Computed values

crystal & space group & case & experiment & theory & remark & result \\
\hline
tetragonal LaFeCoB₂ & I-4m2 & - & - & r2SCAN & - & average QTAIM charge of La 1.54 e; average QTAIM charge of Fe -0.01 e; average QTAIM charge of Co -0.19 e; average QTAIM charge of B -0.67 e \\
monoclinic C₅H₅Br₅ & P2₁/c & - & - & r2SCAN+rVV10 & - & E above hull 127 meV/atom; cohesive energy 3.89 eV per atom; density ρ 3.21 g/cc \\
Sc6Pd5Au & Cmmm & - & - & r2SCAN & - & real part ε1 of the complex permittivity for 633 nm light -5.0; ε″(633 nm) 5.3 \\
monoclinic Na₂PtRh₂O₆ & C2/m & - & - & r2SCAN & - & Vzz(Na) -0.37 ×10²¹ V/m²; Na-site field-gradient asymmetry parameter 0.41; magnitude of CQ(Na) 0.943 MHz; highest NQR transition frequency for Na 0.484 MHz; Vzz(Rh) 1.60 ×10²¹ V/m²; Rh-site field-gradient asymmetry parameter 0.90 \\
monoclinic Tl₃Tm₂ScTe₆ & C2/m & - & - & r2SCAN+rVV10 shifted to the HSE06 gap & - & n(0) 3.05; high-frequency dielectric constant ε∞ 9.32; refractive index at 589 nm 3.59; birefringence Δn at long wavelengths 0.105; Δn(589 nm) 0.057; lowest photon energy with direct absorption coefficient α_dir ≥ 1 μm⁻¹ 2.01 eV \\
monoclinic NbOBrI₂ & C2/m & - & - & r2SCAN+D3(BJ) & - & cell volume per atom 29 Å³/atom \\
Ba2ZnSbS5 & Cmc21 & - & - & r2SCAN+rVV10 & - & ħω_p 1.50 eV; RMS Fermi velocity 2.60 ×10⁵ m/s; bulk resistivity × electron mean free path 63.1 ×10⁻¹⁶ Ω m²; minimum plasma energy ħω_p 1.20 eV; ħω_p (max) 1.88 eV; ρλ product along the best axis 50.2 ×10⁻¹⁶ Ω m² \\
monoclinic Tl₂ZrCl₄IBr & Cm & (001) in-plane biaxial strain of +1.5% & - & PBEsol & - & lowest Γ-point phonon frequency excluding acoustic modes (imaginary reported as negative) 14.80 cm⁻¹; relative permittivity εr (electronic contribution, averaged over directions) 4.485; directionally averaged long-wavelength refractive index 2.118 \\
tetragonal niobium(II) sulfide (NbS) & I4₁md & - & - & r2SCAN & - & lowest Γ-point phonon frequency excluding acoustic modes (imaginary reported as negative) 157.9 cm⁻¹; e-ph resistivity at 300 K (I ∥ ab) 30.31 uOhm cm; ρph(300 K) along c 57.79 uOhm cm; EPC constant λ 0.763; electronic mean free path at T = 300 K 3.425 nm \\
orthorhombic LaNi₂Zn & Pmmn & - & - & r2SCAN & - & absorptive part of the interband relative permittivity at 0.5 eV 53; absorptive part of the interband relative permittivity at 0.75 eV 48; absorptive part of the interband relative permittivity at 1 eV 41; absorptive part of the interband relative permittivity at 1.25 eV 38; absorptive part of the interband relative permittivity at 1.5 eV 25; absorptive part of the interband relative permittivity at 2 eV 20 \\
KBaYWO6 & P4/nmm & - & - & r2SCAN & - & calculated smallest direct band-gap energy Eg,dir 2.97 eV \\
monoclinic Ta₂CoRhSn₂ & Pm & - & - & r2SCAN & - & Ta 5d electron count per atom (filled states) 3.9; centroid of the occupied Ta 5d PDOS (E_VBM = 0) -2.02 eV; Co 3d electron count per atom (filled states) 8.0; centroid of the occupied Co 3d PDOS (E_VBM = 0) -1.62 eV; Rh 4d electron count per atom (filled states) 8.3; centroid of the occupied Rh 4d PDOS (E_VBM = 0) -3.03 eV \\
rhombohedral Fe₂CoRhAl₄ & R-3m & - & - & PBEsol & - & elastic shear modulus 122 GPa; Young's modulus 303 GPa \\
α-copper(II) orthovanadate & P-1 & - & band gap = 2.18 eV (powder, diffuse reflectance) & HSE06 & - & calculated maximum bandgap in the neighbourhood of the Fermi energy 2.801 eV; calculated energy of the lowest unoccupied state relative to the highest occupied state 2.801 eV; largest on-site spin moment 0.747 μ_B \\
orthorhombic Ca₄AgAuN₂ & Amm2 & - & - & r2SCAN & - & Fermi-level density of states 0.048 per eV per atom \\
hexagonal SrCuP & P6₃/mmc & - & - & HSE06 & - & lowest Γ-point phonon frequency excluding acoustic modes (imaginary reported as negative) 97.70 cm⁻¹ \\
(100) orthorhombic KAuS₅ surface & Ibam & top layer 4 S, then S & - & r2SCAN & - & perpendicular relaxation of the outermost sulfur atoms away from the slab's central plane 0.03 Å \\
tetragonal V₄Fe₃Co & P4/mmm & - & - & r2SCAN & - & K0 140 GPa \\
orthorhombic cesium sulphate (Cs₂SO₄) & Pnma & Ba_Cs defect, 4c site at fractional coordinates (0.01, 0.25, 0.2), growth optimized for forming this defect & - & r2SCAN with HSE06 band edges & further charges may be stable & charge-state +1 formation energy (EF at the VB maximum) -3.52 eV; charge-state 0 formation energy (EF at the VB maximum) 1.82 eV \\
monoclinic TlCuTiSe₃ & P2₁/m & - & - & HSE06, with r2SCAN's spin-orbit correction & - & calculated absorber energy bandgap (Eg) in the photodiode 0.87 eV \\
orthorhombic perovskite barium hafnium sulfide & - & - & - & r2SCAN & - & Pugh ratio (K/G) 2.04; longitudinal elastic wave velocity (vl) 4.87 km s⁻¹; speed of sound (transverse waves) 2.65 km s⁻¹; average speed of sound 2.96 km s⁻¹; θD 303 K; minimum phonon thermal conductivity 0.67 W/(m K) \\
LiMgAl4 & F-43m & - & - & MACE-MPA-0 (machine-learned potential) & - & formation energy from the elements 0.0 eV per atom \\
orthorhombic MgZn₂O₃ & Immm & n-type carriers & - & r2SCAN with spin–orbit coupling & - & thermopower at 300 K for a doping level of 1e+18 cm⁻³ -324 uV/K; thermopower at 300 K for a doping level of 1e+19 cm⁻³ -144 uV/K; thermopower at 300 K for a doping level of 1e+20 cm⁻³ -38 uV/K \\
(101) beta-K2SO4-type dibarium silicate surface & - & top layer 2 O, then Ba, from the bulk band edges & - & r2SCAN & - & VBM depth below vacuum 5.1 eV \\